Computed values

## B2 MnNi [Pm-3m, no. 221]
r2SCAN results
elastic shear modulus: 68 GPa
modulus of elasticity: 177 GPa

## rock-salt BaTe [Fm-3m, no. 225]
PBEsol results
elastic shear modulus: 18 GPa
modulus of elasticity: 45 GPa

## triclinic calcium cobalt platinum oxide Ca₂CoPtO₆ [P-1, no. 2]
r²SCAN+U results
elastic shear modulus: 50.7 GPa
modulus of elasticity: 138 GPa
Poisson's ratio: 0.36
ρ: 6.28 g/cm3
incompressibility K: 163 GPa
universal elastic anisotropy index: 0.88

## tetragonal VMnIr₆ intermetallic [P4/mmm, no. 123]
r2SCAN results
elastic shear modulus: 200 GPa
modulus of elasticity: 495 GPa
Poisson's ratio: 0.24
ρ: 18.8 g/cm3
incompressibility K: 315 GPa
universal elastic anisotropy index: 0.40

## orthorhombic tin sulfide SnS [P2₁2₁2₁, no. 19]
r²SCAN+rVV10 results
elastic shear modulus: 12.2 GPa
modulus of elasticity: 31.1 GPa
Poisson's ratio: 0.28
ρ: 4.94 g/cm3
incompressibility K: 22.7 GPa
universal elastic anisotropy index: 5.2
observed: SnS (Pnma): shear modulus = 23.11 GPa (polycrystal, 97% dense, ultrasonic speeds), Young's modulus = 39.6 GPa (ultrasonic pulse echo), Poisson's ratio = 0.37 (ultrasonic pulse echo), bulk modulus = 36.6 GPa (synchrotron powder XRD under pressure); SnS (herzenbergite, Pnma): density = 5.22 g/cm³

## hexagonal aluminum hafnium nitride AlHf₄N₃ [P6₃/mmc, no. 194]
r2SCAN results
elastic shear modulus: 135 GPa
modulus of elasticity: 333 GPa
Poisson's ratio: 0.23
ρ: 11.9 g/cm3
incompressibility K: 205 GPa
universal elastic anisotropy index: 0.11

## rhombohedral magnesium titanium tin oxide Mg₂TiSnO₆ [R3, no. 146]
r2SCAN results
elastic shear modulus: 100 GPa
modulus of elasticity: 255 GPa
Poisson's ratio: 0.27
ρ: 4.86 g/cm3
incompressibility K: 182 GPa
universal elastic anisotropy index: 0.05

## BaPd2S4 [P21/m]
r2SCAN results
elastic shear modulus: 21.2 GPa
modulus of elasticity: 56.1 GPa
Poisson's ratio: 0.32
ρ: 5.05 g/cm3
incompressibility K: 50.5 GPa
universal elastic anisotropy index: 0.69

## LiSb4Te7 [P-3m1]
r²SCAN+rVV10 results
elastic shear modulus: 17 GPa
modulus of elasticity: 43 GPa

## tetragonal Sc₄RuCu₃ intermetallic [P4/mmm, no. 123]
r2SCAN results
elastic shear modulus: 47.1 GPa
modulus of elasticity: 123 GPa
Poisson's ratio: 0.31
ρ: 5.82 g/cm3
incompressibility K: 106 GPa
universal elastic anisotropy index: 0.03

## tetragonal CaPd₂In₇ intermetallic [I4/mmm, no. 139]
r2SCAN results
elastic shear modulus: 30.1 GPa
modulus of elasticity: 78.2 GPa
Poisson's ratio: 0.30
ρ: 7.57 g/cm3
incompressibility K: 65.0 GPa
universal elastic anisotropy index: 0.14

## Pd3Be [Cmcm]
r2SCAN results
elastic shear modulus: 39.0 GPa
modulus of elasticity: 109 GPa
Poisson's ratio: 0.40
ρ: 10.4 g/cm3
incompressibility K: 176 GPa
universal elastic anisotropy index: 1.5